DFT results

formula & symmetry & system & lab value & theory & remark & average volume per atom [Å³/atom] \\
\hline
Al1 Hf4 Ru5 & P4/mmm & - & - & DFT-r2SCAN & - & 16 \\
Ag1 As1 Sc2 Se2 & I-4m2 & uniaxial [100] strain of +3% & - & DFT-r2SCAN & - & 28 \\
Ag1 Gd1 Ge1 & P-62m & - & volume = 20.92 Å³/atom (diffraction) & DFT-r2SCAN & - & 21 \\
BaBi2O6 & P-31m & - & - & DFT-PBEsol & - & 17 \\
Ag1 Ca1 F3 & Pnma & - & - & DFT-r2SCAN & - & 15 \\
Cu6 Ta1 Ti2 & P6/mmm & - & - & DFT-PBEsol & - & 13 \\
N3 Sc2 Zr1 & Immm & uniaxial [010] strain of -1% & - & DFT-r2SCAN & - & 12 \\
hexagonal Mn₃Ge & P6₃/mmc & - & - & DFT-PBEsol & - & 11 \\
In1 Rh3 Te5 & P2/m & - & - & DFT-r2SCAN & - & 24 \\
Al1 As3 N1 Sb3 & Cm & under biaxial strain of -3% in the (001) plane & - & DFT-r2SCAN & doubtful: it relaxed to a cell whose proportions differ from the given one's by over 8% & 25 \\
CaCuBi & F-43m & - & - & r2SCAN+rVV10 & - & 24 \\
Ho4AsS3 & Pm-3m & - & - & DFT-r2SCAN & - & 21 \\
Ag3 Rb1 Tb2 Te5 & Cmcm & - & volume = 30.29 Å³/atom (293 K, diffraction) & r2SCAN+rVV10 & - & 30 \\
Cu2 Ni3 Pd4 & C2/m & - & - & DFT-r2SCAN & - & 13 \\
YNb2Co2 & I4/mmm & - & - & DFT-r2SCAN & - & 18 \\
Ca1 Ni4 P2 Sb1 & P4/mmm & - & - & DFT-r2SCAN & - & 15 \\
CsTaOBrCl3 & P1 & - & - & DFT-r2SCAN & - & 29 \\
Cs1 Ge4 K2 Li1 & Pnma & - & - & HSEsol & - & 31 \\
Sc2SnSiSe6 & P-1 & - & - & r2SCAN+rVV10 & - & 27 \\
Mn1 Rb1 Se3 Y1 & Cmcm & - & - & r2SCAN+rVV10 & - & 29 \\
Al1 Hg1 Se1 Te3 Tl1 & P1 & - & - & TM & - & 32 \\
Cu1 Mo1 Ni14 & P4/mmm & - & - & DFT-r2SCAN & - & 11 \\
Ba5 Ca2 Sr3 Zn2 & I4mm & ordered I4mm structure with 47% unlike-atom pairs & - & PET-OMat-S (machine-learned potential) & - & 48 \\
Ba3BiAs4 & Immm & - & - & HISS & - & 34 \\